Calculated properties

strontium orthostannate (Sr₂SnO₄) in P4₂/ncm, Fe atom occupying a Sn lattice site (FeSn), sublattice concentration 1/4 by HSE06 -> calculated widest gap near the Fermi level 1.683 eV, calculated gap between filled and empty levels 1.683 eV, net spin moment of the cell 4 μB, largest spin moment on one atom 3.465 μB; vs experiment: undoped Sr2SnO4 (Cmce): optical gap = 4.6 eV (roughly, at an unstated temperature, by optical absorption)
scandium indium nitride Sc₂InN₃ in Cmcm, Sn atom occupying an In lattice site (SnIn), with 12.5% tin by LDA -> calculated widest gap near the Fermi level 0.674 eV, calculated gap between filled and empty levels 0.000 eV
Cs₂GeSe₄ in P1̄, neutral Xe interstitial defect (Xeᵢ), periodic cell with 28 atoms by GW (G0W0@PBE) -> calculated widest gap near the Fermi level 3.006 eV, calculated gap between filled and empty levels 3.006 eV
magnesium selenate (MgSeO₄) in Pnma, Zn atom occupying a Mg lattice site (ZnMg), sublattice concentration 1/8 by DSH -> calculated widest gap near the Fermi level 8.222 eV, calculated gap between filled and empty levels 8.222 eV
MgAg₂GeS₄ in I4̄ by LDA -> calculated widest gap near the Fermi level 1.116 eV, calculated gap between filled and empty levels 1.116 eV
strontium thioaluminate (SrAl₂S₄) in Cccm, neutral O interstitial defect (Oᵢ), periodic cell with 28 atoms by PBEsol+D3(BJ) -> calculated widest gap near the Fermi level 2.954 eV, calculated gap between filled and empty levels 2.954 eV
gallium aluminum antimonide GaAl₃Sb₄ in Pm by r2SCAN+rVV10 -> calculated widest gap near the Fermi level 0.896 eV, calculated gap between filled and empty levels 0.896 eV
copper mercury aluminum sulfide CuHg₂AlS₄ in I4̄, Bi atom occupying a Hg lattice site (BiHg) (site 2 of 2), sublattice concentration 1/10 by HSE06 -> calculated widest gap near the Fermi level 1.581 eV, calculated gap between filled and empty levels 0.000 eV
K2SO3 in P-3m1 by PBEsol -> calculated widest gap near the Fermi level 4.859 eV, calculated gap between filled and empty levels 4.859 eV
magnesium cadmium zinc oxide MgCd₂ZnO₄ in P2/m by HSE06 -> calculated widest gap near the Fermi level 1.932 eV, calculated gap between filled and empty levels 1.932 eV
HgNO₃I in Pnma, neutral Cu interstitial defect (Cuᵢ), periodic cell with 48 atoms by HSE06+D3(BJ) -> calculated widest gap near the Fermi level 1.385 eV, calculated gap between filled and empty levels 1.011 eV, net spin moment of the cell 1 μB, largest spin moment on one atom 0.198 μB
delafossite CuAlO2 in R-3m, Ge substituting for Cu, 1 in 7 by optB86b-vdW -> calculated widest gap near the Fermi level 1.090 eV, calculated gap between filled and empty levels 0.000 eV